Calculated properties

At the r²SCAN level, orthorhombic LaTaO4 shows a high-frequency dielectric constant of 4.69, a frequency of the lowest Γ-point optical mode of 54 cm^-1, a highest zone-centre phonon wavenumber with the longitudinal-optical (LO) correction of 851 cm^-1 and a mean wavenumber of the polar vibrational modes of 120 cm^-1. Experiment gives LaTaO4 (monoclinic P21/c) an electronic permittivity of 4.63 (ceramic, 300 K, infrared reflectivity fit).
According to a learned potential, harmonic, on a structure that the potential relaxed and DFT didn't, MgRhGe in Pnma, no. 62 (element: Ge) has a lowest Γ-point optical phonon frequency from a machine-learned potential (negative if imaginary) of 78 cm^-1, a ML-potential frequency of the top Gamma-point phonon excluding the LO shift of 283 cm^-1, a lowest phonon frequency at cell-doubling wavevectors from a machine-learning potential (negative if imaginary) of 48 cm^-1, a largest imaginary phonon frequency from a machine-learning potential (given as negative, 0 if none) of 0 cm^-1, an upper limit of the phonon spectrum predicted by an ML potential of 299 cm^-1 and a mean phonon frequency ⟨ω⟩ (MLIP) of 182 cm^-1.
According to r²SCAN, MoReB2 in Amm2 has a net spin moment of 0.00 Bohr magnetons per atom.
At the r2SCAN+rVV10 level, BiSnTe4 in P-3m1, no. 164 shows a bandwidth of hyperbolic dispersion of 0.00 eV, a CIELAB chroma C*_ab of 3, a L* of 86, a colour coordinate a* of -3, a b* of -2 and a flat-surface solar absorptance of 35 %.
According to r2SCAN+U, Na4FeO2F3 in P21/m (remark: the magnetic order is undecided) has a net spin moment of 0.50 Bohr magnetons per atom.
At the PBE level, dolomite CaMgC2O6 in R-3, no. 148 shows a V/N of 11.0 Å³/atom. Experiment gives it a volume of 10.67 Å³/atom (diffraction).
At the r²SCAN level, Rb3GdO3 in P213 shows a density of 5.04 g/cm^3, an energy above the lowest-energy combination of other phases of 170 meV atom⁻¹ and a cohesive energy E_c of 4.03 eV/atom.
At the r²SCAN level, TiCrB4 in Pmma, no. 51 shows a density of 4.85 g/cm^3, an energy above the lowest-energy combination of other phases of 9 meV atom⁻¹, a cohesive energy E_c of 6.21 eV/atom and an electronic density of states at the Fermi level N(E_F) of 0.23 per eV per atom.
According to r2SCAN+U+rVV10, Cs3Mo2HBr8 in Cm, no. 8 has a density of 4.44 g/cm^3 and an energy above the lowest-energy combination of other phases of 43 meV atom⁻¹.
According to HSE06, ordered Mg0.5Zn0.5SiO3 in R-3, no. 148 has a calculated band gap of 5.86 eV.
At the r2SCAN+rVV10 level, TaReTe4 in Pc, no. 7 shows a formation energy per atom of -0.26 eV/atom.
According to r2SCAN+U, GdMnO4 in I4_1/amd, no. 141 has a density of 5.66 g/cm^3 and an energy above the lowest-energy combination of other phases of 106 meV atom⁻¹.
At the HSE06 level, HfSnO4 in P2_12_12, no. 18 shows a calculated min. direct gap of 4.93 eV, a density of 8.30 g/cm^3 and an energy above the lowest-energy combination of other phases of 38 meV atom⁻¹.
At the r2SCAN+D4 level, ScO(OH) in P63mc (no spin) shows a V/N of 10.4 Å³/atom.
According to r²SCAN, ordered Mg0.5Hg0.5SnS2 in I-42m, no. 121 has a formation energy per atom of -0.47 eV/atom.
At the PBE level, a neutral Si vacancy in Ge3Si3N8 in R3 (28-atom cell) shows a total spin moment per cell of 4 μ_B.
According to PBEsol+DMFT at 1200 K, Co4Sb2O7 in P3m1 (double counting: following, kelvin: 1200) has a minimum of the magnetic-ion character at the VBM and at the CBM (DMFT, 0 if gapless or if the gap is set by a wide band) of 24 %.
According to linear response in PBEsol, CaRhSi2 in Cmcm has an electron-phonon interaction constant λ of 0.79.
At the r2SCAN+U level, NiMn4F10 in P42/mnm shows a V/N of 12.8 Å³/atom.
According to BLYP, zinc-blende SiGe in F-43m (-0.5% biaxial strain in the (001) plane) has a V/N of 22.9 Å³/atom.
According to r2SCAN+rVV10, BaNb3O6 in P-62m, no. 189 has a V/N of 14.9 Å³/atom. Experimentally, BaNb3O6 (R3m) has a volume of 13.19 Å³/atom (diffraction).
According to r²SCAN, NiCuZn in C2/m has a density of 8.97 g/cm^3, a cohesive energy E_c of 3.46 eV/atom and an electronic density of states at the Fermi level N(E_F) of 0.37 per eV per atom.
According to r2SCAN+rVV10, SrMgGe in P4/nmm, no. 129 has a V/N of 25.9 Å³/atom.
At the HSE06 level, RbScMo2O8 in P-3m1, no. 164 shows a calculated min. direct gap of 5.20 eV.
At the r²SCAN level, MgTi2Pd2 in I4/mmm, no. 139 shows a V/N of 15.8 Å³/atom.
According to PBEsol+D3(BJ), KLaS2 in R-3m has a V/N of 27.2 Å³/atom. When it is measured, the volume is 28.79 Å³/atom (300 K, diffraction).
According to r²SCAN, Na3NbO4 in Pmn2_1, no. 31 has an energy above the lowest-energy combination of other phases of 45 meV atom⁻¹.
At the r2SCAN+rVV10 level, TlCuSe2 in I-42d shows a net spin moment of 0.00 Bohr magnetons per atom.
According to r2SCAN+rVV10, KInTe2 in I-42d has a V/N of 38.9 Å³/atom. When KInTe2 (I4/mcm) is measured, the volume is 33.78 Å³/atom (296 K, diffraction).
At the r²SCAN level, Zr3Cu3Sb4 in I-43d, no. 220 (remark: the magnetic order is undecided) shows a net spin moment of 0.03 Bohr magnetons per atom.
According to LDA, ZrTiC in R3m, no. 160 has a density of electronic states g(E) within roughly 0.2 eV on either side of the Fermi level of 0.501 states/eV per atom and an average v_F of 3.397 10⁵ m/s.
At the r²SCAN level, Rb2W4O13 in P6, no. 168 shows a net spin moment of 0.00 Bohr magnetons per atom.